Mo₂La₂O₇ (I4₁/a) by r2SCAN+U → dE_g/dP -14.1 meV/GPa, theoretical dE_g/d ln V 2.57 eV, theoretical direct band gap deformation potential ∂E_g,dir/∂ln V 1.44 eV, volume dependence of the magnetic moment, ∂ln m/∂ln V 0.18, bulk modulus (K) 183 GPa
Rh3Ni3Cu2Al8 (P4/mmm) by BEEF-vdW → theoretical band-gap energy 0.00 eV
Pd₂FeMg (Pmmm) by MS-PBEl (remark: not the ground state) → net magnetization 0.88 μB/atom
Y₀.₅La₀.₅LuO₃/LaYO₃ grown on LaYO₃(001) by a dielectric-dependent hybrid+SOC (remark: this method failed a lab check: barrier for electrons) → barrier height for electrons going from Y0.5La0.5LuO3 to LaYO3 0.482 eV
C₅H₇N₉ (Pc) by r2SCAN+rVV10 → average partial charge on carbon by Bader partitioning 1.00 e, average partial charge on hydrogen by Bader partitioning 0.48 e, average partial charge on nitrogen by Bader partitioning -0.93 e
Mo₂WO₆ (P4₂/mnm) by r2SCAN+U → average on-site force constant of W 549 N/m, average on-site force constant of Mo 344 N/m, average on-site force constant of O 230 N/m
SiTe₂ (P2₁/c), ultrathin sheet, 2-layer stack by rVV10 → cleavage energy 0.37 J/m^2
CaV2O4 (Fddd) by r2SCAN+U → volume 12.0 Å³ per atom [measured: CaV2O4 (Pnma): volume = 10.54 Å³/atom (diffraction)]
Ti2Ru (I4/mmm) by r²SCAN → modulus of rigidity (G) 88.1 GPa, Young modulus 226 GPa, Poisson's ratio ν 0.28, mass per unit volume 7.18 g cm⁻³, bulk modulus (K) 174 GPa, A^U 0.30
AmFeBaNaO₆ (F4̄3m) by r2SCAN+U → width of the fully spin-polarized energy window below the VBM 0.47 eV, opposite-spin conduction band edge above the CBM 1.56 eV
K₃B₁₂H₁₂Cl (R3̄m) by r²SCAN → enthalpy of formation -0.53 eV/atom
TiBrCl₂ (P1) by BEEF-vdW → density of electronic states g(E) within roughly 0.4 eV on either side of the Fermi level 0.682 states/eV per atom, spin polarization P close to the Fermi level 97.05 %, largest local spin magnetic moment μ_spin 0.887 μB